{"formula": "cubic TlAuYLi", "sg": "F-43m, #216", "xc": "LDA", "minimum optical phonon frequency ω_min at the Γ point (imaginary modes negative) [cm^-1]": 106.8}
{"formula": "monoclinic SnBiGeO5", "sg": "P2_1, #4", "xc": "r2SCAN+rVV10", "density ρ [g/cc]": 6.83, "decomposition energy ΔEd (compound minus competing phases) [meV per atom]": 103, "atomization energy per atom [eV/atom]": 4.68}
{"formula": "orthorhombic MnMg14SrO16", "sg": "Pmmm, #47", "xc": "HSE06", "largest magnitude of the magnetisation integrated over one Mn-centred atomic sphere [μ_B]": 4.03}
{"formula": "rhombohedral Sc8C3NS3", "sg": "R-3m, #166", "case": "neutral C vacancy, 30-atom supercell, elemental reference states", "xc": "r2SCAN+D3(BJ)", "energy of formation [eV]": 2.45}
{"formula": "trigonal SnHg3O2F6", "sg": "P-3m1, #164", "xc": "HSE06", "calculated direct band gap [eV]": 3.53, "calculated band gap with SOC [eV]": 3.32, "calculated direct band gap with SOC [eV]": 3.32}
{"formula": "monoclinic Bi2Y2O7", "sg": "Cm, #8", "xc": "r2SCAN", "distance to the convex hull [meV per atom]": 79, "atomization energy per atom [eV/atom]": 5.29, "density ρ [g/cc]": 7.40, "ΔEf with SOC [eV/atom]": -2.238}
{"formula": "triclinic C16H22N2O4S", "sg": "P1, #1", "measured": "volume 9.77 Å³/atom (173 K, diffraction)", "xc": "rVV10", "cell volume per atom [Å3/atom]": 9.2}
{"formula": "monoclinic VRa2Br6", "sg": "P2_1/c, #14", "xc": "HSE06", "largest magnitude of the magnetisation integrated over one V-centred atomic sphere [μ_B]": 2.58}
{"formula": "trigonal Al2Fe7", "sg": "P-3m1, #164", "case": "(0001) plane strained biaxially by +3.6%, remaining dimensions unchanged", "xc": "HSE06", "DOS within ~0.2 eV of EF [states/eV per atom]": 0.371, "spin polarisation of the electronic states near the Fermi level [%]": -37.05, "highest spin magnetic moment among all atomic sites [μ_B]": 3.133, "E_strain [meV per atom]": 33.61, "average in-plane normal stress (+ tensile, − compressive) [GPa]": 10.92}
{"formula": "Ga(100)/Al4C3(0001) stack", "xc": "r2SCAN+rVV10", "remark": "this method failed a lab check: work of separation", "interface separation energy [J/m^2]": 0.796}
{"formula": "LaYRu", "sg": "P21/c", "xc": "r2SCAN", "(ρλ)_max (worst transport axis) [×10⁻¹⁶ Ω m²]": 69.7}
{"formula": "Na3Ac2(BO3)3", "sg": "Amm2", "xc": "HSE06", "calculated direct band gap [eV]": 5.19, "calculated band gap with SOC [eV]": 5.17, "calculated direct band gap with SOC [eV]": 5.17}
{"formula": "Cu2Ga2TeS3", "sg": "C2", "case": "interstitial H", "xc": "r2SCAN with HSE06 band edges", "remark": "further charges may be stable", "(+/−) defect level above the top of the valence band [eV]": 0.98, "(+/−) defect level below the bottom of the conduction band [eV]": 0.79}
{"formula": "tetragonal Sn5In4Mg4", "sg": "I4/m, #87", "xc": "r2SCAN", "density of states at the Fermi level with spin-orbit coupling [per eV per atom]": 0.42}
{"formula": "orthorhombic Zn2Au2Ag3", "sg": "Immm, #71", "xc": "r2SCAN", "imaginary part of the dielectric constant due to interband transitions at 0.5 eV": 111, "imaginary part of the dielectric constant due to interband transitions at 0.75 eV": 49, "imaginary part of the dielectric constant due to interband transitions at 1 eV": 21, "imaginary part of the dielectric constant due to interband transitions at 1.25 eV": 14, "imaginary part of the dielectric constant due to interband transitions at 1.5 eV": 11, "imaginary part of the dielectric constant due to interband transitions at 2 eV": 8.7}
{"formula": "tetragonal Pt12Cr3V", "sg": "P4/mmm, #123", "xc": "r2SCAN", "density of states at the Fermi level with spin-orbit coupling [per eV per atom]": 1.18, "SOC-corrected cohesive energy [eV/atom]": 5.18}
{"formula": "orthorhombic perovskite VCaO3", "xc": "r2SCAN, for the best-conducting or the mean polarisation", "lowest plasmon energy ħω_p (highest-conductivity or averaged polarization) [eV]": 1.28}
{"formula": "monoclinic W8Al7CoO32", "sg": "Cm, #8", "xc": "r2SCAN+U", "density ρ [g/cc]": 7.79, "decomposition energy ΔEd (compound minus competing phases) [meV per atom]": 30}
{"formula": "RuCuAl2", "sg": "P63mc", "xc": "MACE-MPA-0 (machine-learned potential)", "minimum optical phonon frequency ω_min at the Γ point (imaginary modes negative) [cm^-1]": 71.71}
{"formula": "hexagonal Zn3La4Si5", "sg": "P-6m2, #187", "xc": "r2SCAN", "CIE L*": 75, "a* coordinate in CIELAB color space": 1, "color parameter b*": 3, "metric chroma C*ab": 4}
{"formula": "tetragonal ZnMgSe2", "sg": "P-4m2, #115", "xc": "r2SCAN+rVV10", "mean coefficient of linear thermal expansion at 100 K [ppm/K]": 2.0, "mean coefficient of linear thermal expansion at 200 K [ppm/K]": 5.2, "mean coefficient of linear thermal expansion at 300 K [ppm/K]": 6.2, "mean coefficient of linear thermal expansion at 400 K [ppm/K]": 6.6, "mean coefficient of linear thermal expansion at 500 K [ppm/K]": 6.8, "mean coefficient of linear thermal expansion at 700 K [ppm/K]": 7.0}
{"formula": "chalcopyrite CuGaTe2", "sg": "I-42d", "case": "+1.5% uniaxial strain along [100]", "measured": "unstrained CuGaTe2 (chalcopyrite, I-42d): band gap 1.18 eV", "xc": "PBE0", "calculated VBM–CBM gap [eV]": 1.88}
{"formula": "orthorhombic VAg3S4", "sg": "Pmn2_1, #31", "xc": "r2SCAN", "square of the largest thickness-shear coupling factor k [%]": 5.4, "largest thin-film piezoelectric coefficient e31,f [C/m²]": 0.49, "highest figure of merit for piezoelectric energy harvesting [GPa]": 1.9}
{"formula": "hexagonal WHgSe2", "sg": "P-6m2, #187", "xc": "HSE06", "calculated direct band gap [eV]": 0.99, "calculated band gap with SOC [eV]": 0.77}
{"formula": "rhombohedral AlBAs2", "sg": "R3m, #160", "xc": "HSE06", "calculated minimum direct band gap [eV]": 1.413}
{"formula": "cubic ZnLi6I8", "sg": "Fm-3m, #225", "xc": "r2SCAN+rVV10", "distance to the convex hull [meV per atom]": 24, "atomization energy per atom [eV/atom]": 2.74, "density ρ [g/cc]": 4.47, "ΔEf with SOC [eV/atom]": -1.188}
{"formula": "CaV4O6", "sg": "P21/m", "xc": "HSE06", "calculated direct band gap [eV]": 0.68}
{"formula": "RuZn3/Si(001) stack", "xc": "r2SCAN with HSE06 band edges", "remark": "this method failed its lab check", "φBn [eV]": 0.36, "φBp [eV]": 0.76}
{"formula": "triclinic Tl2GeS3", "sg": "P-1, #2", "xc": "r2SCAN+SOC", "conductivity-to-relaxation-time ratio (undoped, most conductive direction, 900 K) [×10¹⁸ per Ω m s]": 0.00033, "second-largest principal value of intrinsic σ/τ at 900 K [×10¹⁸ per Ω m s]": 0.00030, "σ3/τ (undoped, 900 K) [×10¹⁸ per Ω m s]": 0.00018}
{"formula": "orthorhombic AlIn3SbAs3", "sg": "Pmm2, #25", "xc": "HSE06", "calculated minimum direct band gap [eV]": 0.694, "hole effective mass (harmonic mean over directions) [m₀]": 0.110, "modulus of rigidity (Hill average) [GPa]": 30.84, "isotropic Young's modulus in the Voigt–Reuss–Hill (VRH) scheme [GPa]": 78.51, "VRH Poisson's ratio": 0.273, "hardness (Vickers, empirical estimate) [GPa]": 4.656}
{"formula": "tetragonal Bi2Ba3O6", "sg": "I4/mmm, #139", "xc": "r2SCAN shifted to the HSE06 gap", "long-wavelength refractive index": 2.35, "electronic dielectric constant": 5.50, "589 nm refractive index": 2.51, "birefringence in the long-wavelength limit": 0.115, "double refraction for 589 nm light": 0.287, "optical absorption edge at 1 μm⁻¹ (direct transitions only) [eV]": 1.70}
{"formula": "monoclinic Cd2BaK2Te4", "sg": "C2/m, #12", "xc": "SevenNet-0 (machine-learned potential)", "modulus of rigidity (Hill average) [GPa]": 4.66, "isotropic Young's modulus in the Voigt–Reuss–Hill (VRH) scheme [GPa]": 12.40, "VRH Poisson's ratio": 0.331, "isotropic aggregate VP [km s⁻¹]": 2.045, "S-wave velocity of the polycrystalline material [km s⁻¹]": 1.028, "Debye temperature from elastic wave velocities [K]": 100.5}